Computed values

[PBEsol] Sc2PAs in P4/mmm, neutral H interstitial defect, 32-atom simulation cell: D(E) averaged from about 0.4 eV below to about 0.4 eV above E_F = 0.166 states/eV per atom
[r2SCAN+rVV10 with HSE06 band edges] F-43m GaAs(110) on R32 Ga7Te10(01-12): valence band offset E_v(GaAs) − E_v(Ga7Te10) = 0.08 eV, conduction band offset E_c(GaAs) − E_c(Ga7Te10) = -0.10 eV
[r2SCAN] BaPd5Si3 in Cmcm: C11 = 170 GPa, C12 = 112 GPa, C13 = 97.5 GPa, C22 = 197 GPa, C23 = 71.1 GPa, C33 = 190 GPa
[r2SCAN] La4PtSn in P2_1/m: nearest-neighbour bond length d(La–Pt) = 2.91 angstrom, nearest-neighbour bond length d(La–Sn) = 3.31 angstrom
[LDA] PbNbF6 in Fm-3m: minimum optical phonon frequency ω_min at the Γ point (imaginary modes negative) = -44.20 1/cm
[r2SCAN] La2Zn2N3 in C2/m: width of the photon-energy range with hyperbolic dispersion = 0.75 eV, average interband ε₂ between 800 and 2500 nm = 1.2
[r2SCAN] magnesium silicide in P4/nmm (remark: metallic, and in good metals electrons carry most of the heat): Wiedemann–Franz electronic thermal conductivity at 300 K = 17 W/(m·K), K/G = 1.72, longitudinal sound velocity = 6.88 km/s, transverse acoustic velocity = 3.93 km/s, Debye sound velocity v_D = 4.37 km/s, θ_Debye = 480 K, minimum lattice thermal conductivity = 1.1 W/(m·K) [expt.: Mg2Si (Fm-3m): mean speed of sound = 5.35 km/s (resonant ultrasound), Debye temperature = 570 K (from elastic constants, resonant ultrasound)]
[r2SCAN] Lu4MnS7 in Cm: electron mass parallel to the b-axis = 0.30 mₑ, electron effective mass at 7° from the a axis = 0.63 mₑ, conduction-band effective mass at 7° from the normal to the (001) plane = 2.3 mₑ
[PET-OMat-S (machine-learned potential)] YScCSe in R3m: modulus of rigidity (Hill average) = 67.11 GPa, modulus of elasticity (Hill average) = 164.6 GPa, single-crystal elastic constant C11 = 193.1 GPa, single-crystal elastic constant C12 = 48.07 GPa, single-crystal elastic constant C13 = 49.64 GPa, single-crystal elastic constant C33 = 221.5 GPa
[HSE06] LuMgNO in P4/mmm: minimum optical phonon frequency ω_min at the Γ point (imaginary modes negative) = 101.5 1/cm
[PBEsol] SrPb5Te6 in C2/m, (001)-plane biaxial strain: -3%: calculated bandgap = 0.80 eV
[r2SCAN] ScPdGa5 in P4/mmm: Sc 3d orbital occupancy per atom = 2.1, occupied Sc 3d band center relative to the Fermi level = -2.53 eV, Pd 4d orbital occupancy per atom = 9.2, occupied Pd 4d band center relative to the Fermi level = -4.57 eV, Ga 4s orbital occupancy per atom = 1.1, occupied Ga 4s band center relative to the Fermi level = -6.79 eV
[r2SCAN+rVV10] La2InBi4 in P-4m2: mean Bader effective charge Q_B of La = 1.45 e, mean Bader effective charge Q_B of In = 0.10 e, mean Bader effective charge Q_B of Bi = -0.75 e
[r2SCAN+U+rVV10] LiCuO2 in C2/m: density = 4.68 g/cm3, energy above the convex hull of competing phases = 21 meV/atom
[r2SCAN+SOC] orthorhombic barium disilicide: valence-band spin splitting = 0.00 meV, spin-splitting parameter α of the valence band = 0.00 eV Å, SOC-induced conduction-band spin splitting = 0.00 meV, conduction-band spin-splitting coefficient α = 0.00 eV Å
[r2SCAN] Hf2W in C2/m: formation enthalpy = 0.06 eV atom⁻¹
[r2SCAN+rVV10] C14H12Cl2N2O2Os in C2/c: C 2p orbital occupancy per atom = 2.6, centre of gravity of the occupied C 2p states with respect to the top of the valence band = -5.24 eV, O 2p orbital occupancy per atom = 4.4, centre of gravity of the occupied O 2p states with respect to the top of the valence band = -6.21 eV, Cl 3p orbital occupancy per atom = 5.5, centre of gravity of the occupied Cl 3p states with respect to the top of the valence band = -1.91 eV
[r2SCAN] MnNi3Ga in C2/c: Ga 4p orbital occupancy per atom = 2.8, occupied Ga 4p band center relative to the Fermi level = -4.09 eV
[r2SCAN] CaRhGa in Pnma: Fermi-level density of states = 0.41 per eV per atom
[HSE06+D3] CsCl-type HfRu: net magnetic moment μ = 0.00 μB/atom
[PET-OMAD-S+D3(BJ) (machine-learned potential)] NS2O in P-1, 4 GPa: minimum optical phonon frequency ω_min at the Γ point (imaginary modes negative) = 52.24 1/cm
[r2SCAN+SOC] Sr2ScTaO6 in C2/m: bandgap (r2SCAN, SOC included) = 3.90 eV
[r2SCAN] Sc4Ag in I4/mmm: interband ε_2 at 0.5 eV = 53, interband ε_2 at 0.75 eV = 35, interband ε_2 at 1 eV = 26, interband ε_2 at 1.25 eV = 22, interband ε_2 at 1.5 eV = 17, interband ε_2 at 2 eV = 13
[MACE-MPA-0 (machine-learned potential)] NaLiPd3O4 in Imm2 (remark: doubtful: the cell and its end members may not have kept one structure): Na2Pd3O4–Li2Pd3O4 mixing energy (Immm endmembers as reference) = 7.006 meV/atom
[HSE06+SOC] Ba2AlTe4 in P21/m: undoped σ/τ along the least conducting axis at 300 K = 0.096 ×10¹⁸ per Ω m s, undoped σ/τ along the least conducting axis at 600 K = 0.10 ×10¹⁸ per Ω m s, undoped σ/τ along the least conducting axis at 900 K = 0.13 ×10¹⁸ per Ω m s
[r2SCAN] KFe2As2 in I4/mmm: net magnetic moment μ = 0.00 μB/atom
[HSE06] Sr3ScSn2O9 in P-3m1: calculated spin-resolved band gap (one channel) = 5.13 eV
[PBEsol] MgAu2Al in Fm-3m: bulk resistivity at room temperature = 9.8 μΩ cm
[HISS] L21 ScCo2Sn, 5 GPa: calculated bandgap = 0.00 eV
[r2SCAN] PdGeS in Pca2_1 (remark: without LO-TO splitting): maximum zone-center phonon frequency (no LO-TO splitting) = 353 1/cm
[PBEsol] RbCuMnTe2 in I-4m2, -2.4% uniaxial strain along [001]: largest atomic spin magnetic moment = 4.073 μ_B, total energy per atom referenced to zero strain = 1.600 meV/atom, axial stress under uniaxial loading (tensile positive) = -0.737 GPa
[r2SCAN] Mg3ZnSn2 in Ibam: R at λ = 450 nm = 71 %, R at λ = 550 nm = 69 %, R at λ = 633 nm = 61 %, R at λ = 650 nm = 59 %